Measured properties

composition	unit cell volume (measured) [Å³]
Gd2CuO4 (I4/mmm, Z = 2, diffraction)	179.9
HfNCl (R-3m, hexagonal axes, Z = 6, single crystal, single-crystal X-ray diffraction)	307.1
Te3As2 (C2/m, Z = 4, diffraction)	565
PtFe3N (cubic, Pm-3m, 5 atoms per cell, 293 K)	57.38
ScBO3 (calcite, R-3c, hexagonal axes, Z = 6)	298
AlPt (FeSi type, P213, 8 atoms per cell, powder XRD with LaB6 standard)	115
B2PdO4 (I-42d, Z = 12, diffraction)	776.3
CaPd3O4 (cubic NaPt3O4 type, Pm-3n, Z = 2, powder, diffraction)	189.8
SiV3 (A15, Pm-3n, 8 atoms per cell, with 0.25% Fe, Mn)	105.3
Na2MoC3SeN3 (I41/amd, 160 atoms per cell, 110 K, diffraction)	2609
CoTi (CsCl type, Pm-3m, 2 atoms per cell)	26.62
Bi (trigonal, hexagonal axes, R-3m, hexagonal axes, 6 atoms per cell)	211